compound  symmetry  system  expt.  method  remark  result
TaMo  P4/mmm  3:3 superlattice  -  r2SCAN  -  atomic volume 16.7 Å³/atom
MgAgCu  Imma  ε_[010] = +2%, uniaxial  -  PW91  -  computed band gap E$_{g}$ 0.00 eV
Cs2GeCl6  Fm-3m  -  density = 3.45 g/cm³ ((NH4)2PtCl6 type, single crystal), a = 10.21 Å  r2SCAN  -  ρ$_{calc}$ 3.328 g/cm^3; mean NN distance 2.614 Å; a 10.32 Å; mean bond length between the Ge site and its 6 nearest neighbours 2.316 Å
WMoO6  Pca21  -  -  r²SCAN+U  -  E$_{form}$ -2.05 eV atom⁻¹
LiBaLuO$_{3}$  Cmcm  temperature: 300  -  Boltzmann equation in PET-MAD, on a structure that the potential relaxed and DFT didn't  -  MLIP-BTE ⟨κ$_{lat}$⟩ at 300 K 4.42 W/m-K; κ$_{L}$ along the highest-κ$_{L}$ direction (BTE, MLIP, 300 K) 6.35 W/m-K; MLIP-BTE phonon thermal conductivity at 300 K, minimised over all directions 2.51 W/m-K; κ$_{L}$,max/κ$_{L}$,min at 300 K (MLIP, BTE) 2.53; direction-averaged LTC in the isotopically pure limit at 300 K (MLP-based phonon BTE) 4.45 W/m-K; mean relative phonon linewidth at 300 K (BTE, machine-learning potential) 2.6 %
TlPb$_{2}$BiTe$_{4}$  Cmmm  -  -  r²SCAN+rVV10  -  total magnetic moment per atom 0.00 μB/atom
MnAgAs  P4/nmm  -  -  r²SCAN+rVV10  -  electron DOS mass 0.13 m₀; m*$_{e}$ along the lightest axis 0.11 m₀; electron effective mass in the heaviest direction 0.23 m₀; energy of the next band above the CBM at the same k-point, relative to the CBM 1.24 eV; hole DOS mass 1.78 m₀; hole effective mass in the lightest direction 1.04 m₀
BeSO$_{4}$  I-4  -  -  PBEsol  -  bulk modulus B 32 GPa
EuIrGe  Pnma  -  -  PBE  -  maximum on-site magnetic moment 6.57 Bohr magnetons; saturation magnetization 0.00 T; Fermi-level spin polarization magnitude 0.0 %; FM stabilisation energy against the most favourable competing order -1 meV per magnetic atom
Sn3STe2  P-3m1  -  -  PET-OMAD-S (machine-learned potential)  -  atomic volume 28.3 Å³/atom
BaSrMo$_{2}$O$_{8}$  I-4  -  BaSrMo2O8 (alloy, I41/a): band gap = 4.71 eV (nanostructure, UV-visible absorption)  LAK  -  computed band gap E$_{g}$ 4.32 eV
NaHSe  P3112  -  -  HSE06  -  computed min. direct gap 3.32 eV
Mg4Rh7As6  Im-3m  -  -  PBEsol, quasi-harmonic to first order  -  mean linear thermal expansivity at 300 K calculated with the PBEsol functional 10.8 ppm/°C; DFT-PBEsol average linear TEC in the range 300–1000 K 11.5 ppm/°C; average Grüneisen parameter at 300 K (PBEsol) 1.91; PBEsol thermal pressure coefficient at 300 K 4.85 MPa/K
CeNi$_{5}$Sn$_{3}$  Cmcm  -  -  r2SCAN  -  total magnetic moment per atom 0.00 μB/atom
Zr$_{2}$CN  R-3m  P$_{\mathrm{N}}$, 1 of 7 replaced  -  PBEsol  -  a 3.300 Å; lattice parameter c 16.19 Å; average bond length at the dopant site (6 nearest neighbors) 2.464 Å; ΔV/V (per-atom volumes) 3.458 %
CrTi2O6  P42/mnm  -  -  r²SCAN+U  -  total magnetic moment per atom 0.22 μB/atom
HfRh$_{2}$Cd  Fm-3m  wavelength: 633, thickness: 10  -  PBEsol  -  lowest of the three principal plasma energies 3.31 eV; second-largest principal plasma energy ħω_p as a fraction of the largest 1; reflectivity at 633 nm 41 %; −ε$_{1}$/ε$_{2}$ at 633 nm 0.00; CIELAB L* 70; color coordinate a* -3
NaCdP  P6$_{3}$/mmc  -  -  r²SCAN+rVV10, averaged at 300 K  -  ⟨m$_{h}$*⟩ 0.40 m₀
YScAlN$_{3}$  P3m1  -  -  GW (G0W0 from PBE)  -  computed smallest valence-to-conduction band gap at the same k-point 2.304 eV
BaCdSbH  P3m1  -  -  HSE06  -  computed band gap E$_{g}$ 1.63 eV
Mg$_{2}$Rh  I4/mmm  -  -  r²SCAN+rVV10  -  E$_{form}$ -0.40 eV atom⁻¹
BaBe$_{2}$N$_{2}$  I4/mcm  -  -  r2SCAN  -  ρ$_{calc}$ 4.53 g/cm^3; formation energy with respect to competing phases -109 meV per atom; E$_{coh}$ 4.99 eV atom⁻¹
LuCu$_{2}$ScS$_{4}$  Pm  -  -  HSEsol  -  computed min. direct gap 2.24 eV; ρ$_{calc}$ 5.34 g/cm^3; formation energy with respect to competing phases 4 meV per atom
Mg$_{4}$Ir$_{10}$CoNiB$_{4}$  P4/m  -3.6% isotropic strain within the (001) plane  -  LDA  -  computed band gap E$_{g}$ 0.00 eV
U$_{8}$O$_{19}$  P6$_{3}$/mcm  -  -  r²SCAN+U  -  shear elastic modulus 44 GPa; modulus of elasticity in tension 120 GPa
Ba$_{2}$Ge$_{5}$S$_{12}$  P1  -  -  r²SCAN+rVV10  -  E$_{form}$ -0.85 eV atom⁻¹
HfPtSi  F-43m  temperature: 300  -  Boltzmann equation in PET-MAD, on a structure that the potential relaxed and DFT didn't  -  κ$_{C}$/(κ$_{P}$ + κ$_{C}$) at 300 K (phonon BTE, ML potential) 0.0 %; 4ph share of the total scattering rate of heat-carrying phonons at 300 K (phonon BTE with an ML potential) 6 %; phonon mean free path at 50% cumulative lattice thermal conductivity at 300 K (BTE, machine-learning potential) 153.2 nm
Li2MnCrO4  C2/m  start: r²SCAN  -  spin-polarised G0W0 from r²SCAN  -  energy of the lowest unoccupied d state above the CBM (G0W0 from r2SCAN) 0.00 eV
K$_{3}$Mo$_{2}$Cl$_{9}$  R3  -  -  r²SCAN+U+rVV10  -  maximum on-site magnetic moment 2.03 Bohr magnetons; saturation magnetization 0.00 T; FM stabilisation energy against the most favourable competing order -57 meV per magnetic atom
LaPrCl$_{6}$  P-6  -  -  r²SCAN+rVV10  -  min. optical phonon freq. 86 cm⁻¹; lowest polar transverse optical phonon frequency ω$_{TO}$ 159 cm⁻¹; wavenumber span over which the real part of the dielectric function ε$_{1}$ is negative, within 30 to 330 cm⁻¹ 80 cm⁻¹
LaTc$_{2}$Ga$_{2}$C  P4/mmm  -  -  r2SCAN  -  formation energy with respect to competing phases -22 meV per atom; density of states at the Fermi energy 0.52 per eV per atom
PbSb$_{2}$Te$_{4}$  R-3m  -  -  r²SCAN+rVV10  without LO-TO splitting  maximum zone-center phonon frequency (no LO-TO splitting) 166 cm⁻¹